| formula | symmetry | system | theory | remark | result | measured |
|---|---|---|---|---|---|---|
| Ga4 Ir2 Mn1 | R-3m | - | r²SCAN | - | polycrystalline transverse sound velocity 2.251 km/s; elastic Debye temperature θD 304.4 K | - |
| iron diarsenide | Pnnm | - | r²SCAN | - | electron effective mass 1.40 m_e | - |
| Pr2(HPO3)3·H2O | P21/c | Cl on O's site, site 4e at 0.34 0.12 0.8 | DD-RSH-CAM | 4f levels left out | (1-/1+) defect level above the top of the valence band 6.55 eV; (1-/1+) defect level below the bottom of the conduction band 3.26 eV | - |
| Hf2 In1 Pd2 Sb1 | I-42d | - | r²SCAN | - | valence-band Fröhlich constant 0.211; hole-polaron binding energy Eb 5.0 meV; polaron-renormalised hole mass 0.70 m_e; mean polar LO phonon energy 24 meV | - |
| Ac1 La2 O8 Pu1 | P2/m | - | r²SCAN | - | site-projected magnetic moment of Pu 1.14 Bohr magnetons | - |
| Ge4 Ni2 Pd1 | R-3m | - | r²SCAN | - | C_abs/V of a small sphere in water (400–700 nm) 14 μm²/μm³; C_abs/V of a small sphere in water (700–1350 nm) 5.0 μm²/μm³ | - |
| Ir2 Mn1 W1 | P4/mmm | - | r²SCAN | - | average energy of a set of vacancies 2.75 eV | - |
| KSc2InS4 | P-6m2 | - | r²SCAN shifted to the HSE06 gap | - | ordinary refractive index at 589 nm 2.90; RI at 589 nm (along c) 2.86 | - |
| Y2CoMnO6 | P21/c | - | r²SCAN+U | - | formation energy -2.87 eV/atom | - |
| F-43m CdTe(110) on Ibam Ba2ZnAs2(010) | - | - | r²SCAN+rVV10 | - | interface separation energy 0.466 J/m²; minimum distance across the interface d_min 2.78 Å; interfacial dipole 1.74 eV | - |
| MoPt3 | I4/mmm | - | r²SCAN | - | saturation magnetisation μ_0M_s 0.096 T; spin polarization ratio at the Fermi level 1 % | - |
| Ge1 Pt1 Te1 | Pbca | - | r²SCAN | - | E_above_hull 0.0 meV per atom; crystal binding energy relative to isolated atoms 4.45 eV/atom; crystallographic density Dx 10.29 g cm⁻³; ΔHf (incl. SOC) -0.487 eV/atom | - |
| Mg6 S5 Se1 | C2/m | F substitutional on S (FS), Wyckoff position 4h (0, 0.17, 0.5), at the chemical potential limit most favourable to the defect | r²SCAN with HSE06 band edges | further charges may be stable | formation energy with the Fermi level at midgap 0.24 eV | - |
| As2 In1 O8 Y1 | I-4m2 | - | r²SCAN | - | square root of the c-axis mean-square displacement (MSD) of O at 298 K 0.080 Å; √⟨u_⊥c²⟩ of O at 298 K 0.102 Å | - |
| Cs2B12H12 | Fm-3 | electrons | r²SCAN+SOC | - | (PF/τ)_max (300 K) 3.1 ×10¹⁰ W/(m K² s); (PF/τ)_max (600 K) 8.4 ×10¹⁰ W/(m K² s); (PF/τ)_max (900 K) 14 ×10¹⁰ W/(m K² s) | - |
| Am1 Cs1 Te2 | R-3m | - | r²SCAN+rVV10 | - | partial DOS of Am 6d states at EF per eV and Am atom 0.10; partial DOS of Am 5f states at EF per eV and Am atom 1.94; partial DOS of Te 5s states at EF per eV and Te atom 0.004; partial DOS of Te 5p states at EF per eV and Te atom 0.46 | - |
| Cu1 Ga2 Y1 | R-3m | - | r²SCAN | - | ε″ (interband, 0.5 eV) 21; ε″ (interband, 0.75 eV) 25; ε″ (interband, 1 eV) 22; ε″ (interband, 1.25 eV) 17; ε″ (interband, 1.5 eV) 14; ε″ (interband, 2 eV) 10 | - |
| CaS3 | P-421m | - | r²SCAN | - | mean atomic volume 20.5 Å³/atom | - |
| ZrTiSb2O | C2/m | - | r²SCAN | - | wavenumber of the lowest-lying optical phonon at the Brillouin zone centre (negative if imaginary) 45.40 cm^-1 | - |
| Ge3 O8 Sn1 | P2/m | - | PET-OMAD-S (machine-learned potential) | - | mean atomic volume 10.1 Å³/atom | - |
| Aurivillius-phase Bi2W2O9 | Pbcn | Bi monovacancy (VBi), under the most favorable growth conditions for the defect | r²SCAN with HSE06 band edges | further charges may be stable | formation energy with the Fermi level at midgap 2.78 eV | - |
| germanium(IV) sulfide | I-42d | Ge self-interstitial (Ge_i), under the most favorable growth conditions for the defect | r²SCAN with HSE06 band edges | - | E_form at the VBM (q = +4) -1.28 eV; E_form at the VBM (q = +3) -1.44 eV; E_form at the VBM (q = +2) -1.57 eV; E_form at the VBM (q = +1) 0.81 eV; E_form at the VBM (q = 0) 2.07 eV; E_form at the VBM (q = -1) 4.85 eV | - |
| C9H15NO8 | P2_1 | - | r²SCAN+rVV10 | - | N 2p orbital occupancy per atom 3.3; DOS-weighted average of E − E_VBM over occupied N 2p states -7.74 eV | - |
| vanadyl molybdate | P4/n | - | PBEsol | - | mean atomic volume 13.8 Å³/atom | volume = 13.30 Å³/atom (diffraction) |